Simulation summary

r2SCAN+rVV10 predicts that BrIInRb (space group P4/mmm, No. 123) has a field gradient Vzz (Rb) of 0.178 ×10²¹ V/m², a field gradient's asymmetry (Rb) of 0.00, a quadrupole coupling size (Rb) of 0.575 MHz, a highest NQR line (Rb) of 0.288 MHz, a field gradient Vzz (In) of -4.78 ×10²¹ V/m² and a field gradient's asymmetry (In) of 0.00.

r2SCAN predicts that Co2Fe (space group I4/mmm, No. 139) has an energy of formation of -0.14 eV per atom.

r2SCAN predicts that F4Sr (space group C2/m, No. 12) has a bulk over shear modulus of 1.58, a longitudinal sound speed of 4.13 km/s, a transverse sound speed of 2.42 km/s, a mean sound speed of 2.68 km/s, a Debye temperature of 334 K and a minimum lattice thermal conductivity of 0.87 W/(m K).

r2SCAN + spin-orbit coupling gives Br6Pb2Pd (space group P21/c, No. 14) (remark: The undoped crystal's own electrons and holes change the coefficient by 10 μV/K or more up to 10¹⁸ per cm³ at 900 K, and the second set's often at heavier doping and lower temperature too. Those values hang on the gap, and on giving electrons and holes the same relaxation time. r2SCAN usually makes a gap too narrow. HSE06 gives these bands a gap of 2.34 eV) a undoped Seebeck coefficient (600 K) of -151 μV/K.

PET-OMAD-S (machine-learned potential) predicts that TaPt (space group Pmma) has a volume of 15.9 Å³ per atom.

GFN1-xTB (tight binding) predicts that Ag2Br2HgI2 (space group P1, No. 1) has a volume of 35.3 Å³ per atom.

r2SCAN gives Pd3Zr7 (space group P63mc, No. 186) an energy of formation of -0.39 eV per atom.

r2SCAN+rVV10 predicts that Re2TaTe8W (space group Imm2, No. 44) (remark: doubtful: the average over energy may be far from the value at the Fermi level itself, and can even change the other way) has a density of states within about 0.4 eV of the Fermi level of 0.533 states/eV per atom.

r2SCAN gives NaO6UV (space group P21/c, No. 14) a nearest neighbours (V–O) of 1.60 Å, a nearest neighbours (U–O) of 1.80 Å and a nearest neighbours (Na–O) of 2.39 Å.

HSE06 + spin-orbit coupling gives hole-type charge carriers in distorted perovskite calcium hafnium sulfide a Seebeck coefficient at 900 K (doping 1e+18 per cm³) of 638 μV/K, a Seebeck coefficient at 900 K (doping 1e+19 per cm³) of 441 μV/K, a Seebeck coefficient at 900 K (doping 1e+20 per cm³) of 259 μV/K and a Seebeck coefficient at 900 K (doping 1e+21 per cm³) of 125 μV/K.

HSE06 predicts that C10H12MnN2O8S2 (space group P21/c) has a theoretical least direct gap of 3.91 eV.

r2SCAN shifted to the HSE06 gap gives ClF5Np2 (space group Immm, No. 71) a refractive index at long wavelengths of 1.70, an electronic permittivity of 2.90, a refractive index at 589 nm of 1.72, a birefringence at long wavelengths of 0.065, a birefringence at 589 nm of 0.073 and a Abbe number of 47.

r2SCAN gives MnP3 (space group Pnma, No. 62) a volume of 14.7 Å³ per atom.

r2SCAN predicts that Ca5Ir2Bi (space group I4/mcm) has a unscreened plasma energy of free electrons of 2.24 eV, a least unscreened plasma energy over polarisations of 1.87 eV, a lowest plasmon of 11.00 eV, a sunlight absorbed by an opaque piece of 56 %, a daylight through a 10 nm film of 41 % and a width of hyperbolic range of 0.00 eV.

HSE06 predicts that CaLuS2 (space group P4/mmm, No. 123) (keeping the CaLaS2 lattice) has a density of states within about 0.2 eV of the Fermi level of 0.264 states/eV per atom and a mean Fermi velocity of 9.232 10⁵ m/s.

r2SCAN gives hexagonal molybdenum phosphide an electrons per atom (filled shells, Mo 4d) of 5.5, a band centre from the Fermi level (filled shells, Mo 4d) of -3.35 eV, an electrons per atom (filled shells, P 3p) of 3.4 and a band centre from the Fermi level (filled shells, P 3p) of -4.90 eV.

r2SCAN predicts that BaCuPtSb2 (space group P4/nmm, No. 129) has a quadrupole coupling size (Cu) of 2.09 MHz and a highest NQR line (Cu) of 1.04 MHz.

rMS-RPBEl gives AuNi2Ta (space group I4/mmm, No. 139) (keeping the TaRhNi2 lattice) a net moment of 0.00 μB per atom.

HSE06 predicts that LuFe2Si2 (space group I4/mmm) has a theoretical band gap of 0.00 eV.

Experimentally, CuGaTeSe (I-42d) has a band gap of 1.5 eV (film, optical transmittance and reflectance). HSE06 gives a randomly substituted solid solution of CuGaTeSe (space group I-42d, No. 122) a theoretical band gap with spin-orbit coupling of 1.08 eV and a theoretical gap bowing of 0.88 eV.

r2SCAN+rVV10 gives Ra4TiAs4 (space group P-43n) a shear modulus of 17 GPa and a Young's modulus of 45 GPa.

r2SCAN gives Na2BaThF8 (space group C2) a volume of 16.3 Å³ per atom.

HSE06 gives AlCaNiSi2 (space group I-4m2, No. 119) a volume of 16.4 Å³ per atom.

r2SCAN + spin-orbit coupling predicts that electron carriers in Al2BiSb (space group I-42d, No. 122) (remark: The undoped crystal's own electrons and holes change the coefficient by 10 μV/K or more up to 10¹⁸ per cm³ at 900 K, and the second set's often at heavier doping and lower temperature too. Those values hang on the gap, and on giving electrons and holes the same relaxation time. r2SCAN usually makes a gap too narrow. HSE06 gives these bands a gap of 0.86 eV) has a highest power factor over relaxation time (300 K) of 22 ×10¹⁰ W/(m K² s), a highest power factor over relaxation time (600 K) of 66 ×10¹⁰ W/(m K² s) and a highest power factor over relaxation time (900 K) of 120 ×10¹⁰ W/(m K² s).